Simulation summary

compound & space group & system & method & result & expt. \\
\hline
Ca$_{4}$PrO(BO$_{3}$)$_{3}$ & No. 8 & - & GGA-PBEsol & lattice constant a 8.110 Å; lattice constant b 15.932 Å; lattice constant c 3.599 Å; cell angle β 101.34 degrees & a = 8.135, b = 16.067, c = 3.602 Å (295 K, powder XRD, on the paper's own axes) \\
rock-salt ZrC & No. 225 & substitutional Li on the Zr site, 1 in 16 & r2SCAN meta-GGA & lattice constant a 4.708 Å; mean distance from the doped site to its 6 nearest neighbours 2.437 Å; change in volume per atom -0.226 % & - \\
β-W-type Nb$_{3}$In & - & substitutional vanadium on the In site, 1 in 8 & r2SCAN meta-GGA & lattice constant a 5.288 Å; mean distance from the doped site to its 12 nearest neighbours 2.884 Å; change in volume per atom -1.036 % & - \\
CaIrO3 & Cmcm & - & GGA-PBE & lattice constant a 3.204 Å; lattice constant b 9.865 Å; lattice constant c 7.338 Å & a = 3.147, b = 9.869, c = 7.302 Å (298 K, diffraction, on the paper's own axes) \\